ceria (cerium dioxide), -2% uniaxial strain along [111] by DFT-HSE06 → calculated electronic band gap 3.61 eV; vs observed: unstrained CeO2 (fluorite, Fm-3m): band gap = 3.23 eV (diffuse reflectance)
rhombohedral CaCo3 in #166 by DFT-r2SCAN → calculated electronic band gap 0.00 eV
tetragonal Cr3PtN in #115 by DFT-r2SCAN → calculated electronic band gap 0.00 eV
SnBiSbTe4 in C2/m by rVV10 → calculated electronic band gap 0.23 eV